formula  space group  system  theory  remark  bulk resistivity at room temperature [μΩ·cm]  expt.
NaTl-type ZnLi  -  -  PBEsol  -  7.0  -
AlInNSb  R3m, rhombohedral  -  PBEsol  -  42.1  -
ScMgAu₃ intermetallic  I4mm, tetragonal  -  r2SCAN  -  15.2  -
ZrNbN (zirconium niobium nitride)  P3m1, trigonal  -  r2SCAN  -  30.1  -
Zr₂NaCO₂  P3̄m1, trigonal  -  r2SCAN  -  30.3  -
L12 YPt₃  -  -  PBEsol  -  14.2  -
rutile IrO₂  -  P = 3 GPa  PBEsol  -  7.7  IrO2 (P42/mnm) at ambient pressure: resistivity = 50 μΩ cm (300 K)
B2 AlRh  -  -  r2SCAN  -  4.2  -
TaWMo₂ intermetallic  Fm3̄m, cubic  -  PBEsol  doubtful  4.7  -
CaW2Al4  I4/mmm  -  r2SCAN  -  19.3  -
B2 AgSc  Pm3̄m, cubic  P = 7.5 GPa  r2SCAN  -  17.4  -
cubic TiC  -  uniaxial strain ε = -0.5% along [111]  r2SCAN  -  11.7  unstrained TiC (cubic, Fm-3m): resistivity = 52.5 μΩ cm
LiOs₂Be₇Si₂ (lithium osmium beryllium silicide)  R3m, rhombohedral  -  r2SCAN  -  51.4  -
Pt₅CdP (platinum cadmium phosphide)  P4/mmm, tetragonal  -  r2SCAN  -  15.4  -
TiTaN₂ (titanium tantalum nitride)  P6̄m2, hexagonal  in the HfTaN₂ lattice  PBEsol  -  37.0  -
Ba₃Rh₄Pb₄ intermetallic  I4̄3m, cubic  -  PBEsol  -  112.6  -
rocksalt ScAs  -  -  r2SCAN  -  17.4  resistivity = 219 μΩ cm (powder, 300 K, four-lead)
AgCuSn2  P-3m1  -  PBEsol  -  8.0  -
Y₃InBr₃ (yttrium indium bromide)  Pm3̄m, cubic  -  r2SCAN  -  38.2  -
Ti₆Si₂B  P6̄2m, hexagonal  -  PBEsol  -  29.6  -
Ir₂LaGeSi  I4mm, tetragonal  -  r2SCAN  -  17.4  -
Al  Fm3̄m, cubic  -  PBEsol  -  2.4  resistivity = 2.655 μΩ cm (293 K, 99.96% pure)
Ni₂ScB₂C  I4/mmm, tetragonal  -  PBEsol  -  45.3  -
Zr₃MoN₄ (zirconium molybdenum nitride)  P6̄m2, hexagonal  -  PBEsol  -  113.2  -